Compound & Space group & Functional & Result & observed \\
\hline
Bi₆MgO₄(AsO₄)₄ & P1̄ & DFT (r2SCAN) & C45 11.8 GPa; C46 1.5 GPa; C56 8.2 GPa & - \\
thortveitite-type Y₂Si₂O₇ & - & hybrid DFT (HSE06) & ρ_calc 4.014 g cm⁻³; mean NN distance 1.739 angstrom; unit-cell parameter a 6.863 angstrom; b-axis lattice constant 8.998 angstrom; cell parameter along the c axis 4.737 angstrom; lattice angle β of the conventional cell 101.9 degrees & density 4.02 g/cm³ (β, theoretical (X-ray) density), a = 6.9, b = 8.98, c = 4.72 Å (on the paper's own axes) \\